Experimental results

N2H8PO3F (Pna21, Z = 4, 252 K, diffraction) was studied experimentally, and its unit cell volume equals 541.6 Å³.
Ba3SbN (P63/mmc, Z = 2, Guinier powder XRD) was studied experimentally, and its unit cell volume equals 326.6 Å³.
ZrO2 (tetragonal, P42/nmc, Z = 2, powder, XRD Le Bail refinement) was studied experimentally, and its unit cell volume equals 67.25 Å³.
NiAs (nickeline, P63/mmc, Z = 2) was studied experimentally, and its unit cell volume equals 56.28 Å³.
UO3 (Mallinckrodt UO3, pseudotetragonal, I41/amd, 64 atoms per cell, cell with gamma 90.57 deg) was studied experimentally, and its unit cell volume equals 948.4 Å³.
AlCu (C2/m, Z = 10, diffraction) was studied experimentally, and its unit cell volume equals 280.6 Å³.
As measured, BPO4 (quartz type, P3121, Z = 3, single crystal, rotating crystal and Weissenberg) is found to have a unit cell volume of 171.8 Å³.
Na2PtO2 (Immm, 10 atoms per cell, diffraction) was studied experimentally, and its unit cell volume equals 137.1 Å³.
Sb2H4AuF16 (P-1, Z = 1, diffraction) was studied experimentally, and its unit cell volume equals 297.3 Å³.
As measured, GdAuPb (MgAgAs type, F-43m, Z = 4, X-ray powder diffraction) is found to have a unit cell volume of 311 Å³.
BaLa(CoO3)2 (P4/mmm, 10 atoms per cell, X-ray powder diffraction) was studied experimentally, and its unit cell volume equals 117.3 Å³.
Na4Nb9P6O39 (P21212, 116 atoms per cell, diffraction) was studied experimentally, and its unit cell volume equals 1537 Å³.